Within DFT-r2SCAN, HgIrF₆ (R3̄, no. 148) is found to have a m* of holes parallel to the (001) plane of 5.9 m_e and a c-axis hole effective mass of 5.8 m_e.
In the lab, CsPbBr3 (Pnma) shows a hole mass of 0.24 m_e (single crystal, angle-resolved photoelectron spectroscopy). Within r2SCAN+rVV10, orthorhombic CsPbBr₃ is found to have a hole effective mass along b of 1.7 m_e, a c-axis hole effective mass of 2.2 m_e and an effective mass of holes in the a direction of 2.4 m_e.
K₈Sb₂Te (Immm, no. 71) was studied in r2SCAN+rVV10, where its effective mass of holes in the a direction equals 1.5 m_e, its c-axis hole effective mass equals 7.0 m_e and its hole effective mass along b equals 7.5 m_e.
RbV₂O₄(IO₃)₃ (Ima2, no. 46) was studied in DFT-r2SCAN, where its c-axis hole effective mass equals 0.65 m_e, its effective mass of holes in the a direction equals 9.0 m_e and its hole effective mass along b equals 14 m_e.
NaPb₂LaBr₈ (P2/m, no. 10) was studied in r2SCAN+rVV10, where its effective mass of holes at 14° to the ab-plane normal equals 0.73 m_e, its hole effective mass m_h* at 14° from [100] equals 1.7 m_e and its hole effective mass along b equals 13 m_e.
Within DFT-r2SCAN, Cu10Hg3Zn2Sn5S20 (C2) is found to have a hole effective mass along b of 1.0 m_e, a valence-band hole effective mass at an angle of 9° to the reciprocal axis a* of 1.2 m_e and a hole effective mass m_h* at 9° from [001] of 1.7 m_e.
Na₂Pd₃O₄ (Immm, no. 71) was studied in DFT-r2SCAN, where its effective mass of holes in the a direction equals 0.31 m_e, its hole effective mass along b equals 2.9 m_e and its c-axis hole effective mass equals 22 m_e.
I-AuBr (I41/amd) was studied in r2SCAN+rVV10, where its m* of holes parallel to the (001) plane equals 2.8 m_e and its c-axis hole effective mass equals 0.28 m_e.
Rb3ZnBr5 (Pnma) was studied in r2SCAN+rVV10, where its c-axis hole effective mass equals 2.5 m_e, its effective mass of holes in the a direction equals 9.5 m_e and its hole effective mass along b equals 12 m_e.
Within DFT-r2SCAN, K₅TaO₄Cl₂ (Amm2, no. 38) is found to have a c-axis hole effective mass of 1.9 m_e and an effective mass of holes in the a direction of 12 m_e.
LuCuS2 (P3m1) was studied in DFT-r2SCAN, where its m* of holes parallel to the (001) plane equals 0.61 m_e and its c-axis hole effective mass equals 1.1 m_e.
Within r2SCAN+U, Li₃MnAl₂O₆ (P1̄, no. 2) is found to have a hole effective mass at 27° from the b axis of 5.1 m_e, a hole effective mass m_h* at 16° from [001] of 7.0 m_e and a valence-band hole effective mass at an angle of 21° to the reciprocal axis a* of 12 m_e.
ordered Cs₀.₅K₀.₅EuI₃ (Amm2, no. 38) was studied in r2SCAN+rVV10, where its c-axis hole effective mass equals 20 m_e, its hole effective mass along b equals 21 m_e and its effective mass of holes in the a direction equals 34 m_e.
Sr₂MnTaO₆ (C2/m, no. 12) was studied in r2SCAN+U, where its hole eff. mass (7° from [101]) equals 1.1 m_e, its hole effective mass along b equals 1.2 m_e and its hole eff. mass (6° from [101̄]) equals 3.0 m_e.
Within r2SCAN+rVV10, BaSiSe₃ (P2₁/c, no. 14) is found to have a hole effective mass along b of 1.7 m_e, an effective mass of holes at 16° to the ab-plane normal of 1.9 m_e and a hole effective mass m_h* at 16° from [100] of 4.0 m_e.
C₂H₁₀As₂N₂O₄ (C2/c, no. 15) was studied in r2SCAN+rVV10, where its hole effective mass along b equals 1.4 m_e, its hole effective mass perpendicular to the bc plane equals 1.9 m_e and its c-axis hole effective mass equals 14 m_e.
K₂ScAlO₄ (I4̄, no. 82) was studied in DFT-r2SCAN, where its m* of holes parallel to the (001) plane equals 2.9 m_e and its c-axis hole effective mass equals 5.8 m_e.
LiMnNpO₆ (P4₂nm, no. 102) was studied in DFT-r2SCAN, where its m* of holes parallel to the (001) plane equals 3.3 m_e and its c-axis hole effective mass equals 2.7 m_e.
Within r2SCAN+U, NdNiB5O10 (P21/c) is found to have a hole effective mass along b of 5.8 m_e, an effective mass of holes at 7° to the ab-plane normal of 13 m_e and a hole effective mass m_h* at 7° from [100] of 22 m_e.
Rb₆ZnCl₈ (R3̄, no. 148) was studied in r2SCAN+rVV10, where its m* of holes parallel to the (001) plane equals 16 m_e.
HfWO₄ (Cmmm, no. 65) was studied in r2SCAN+U, where its hole effective mass along b equals 1.4 m_e, its effective mass of holes in the a direction equals 1.6 m_e and its c-axis hole effective mass equals 2.5 m_e.
C₅H₉N₃ (P2₁2₁2₁, no. 19) was studied in r2SCAN+rVV10, where its effective mass of holes in the a direction equals 3.3 m_e, its c-axis hole effective mass equals 6.4 m_e and its hole effective mass along b equals 7.0 m_e.
Within r2SCAN+rVV10, C₁₅H₁₅BrO₃ (P2₁, no. 4) is found to have a hole effective mass along b of 12 m_e.
Within r2SCAN+rVV10, C₈H₉NO (P1̄, no. 2) is found to have a hole eff. mass (18° from [011̄]) of 5.4 m_e, a hole eff. mass (6° from [111]) of 9.9 m_e and a hole effective mass m_h* at 22° from [100] of 23 m_e.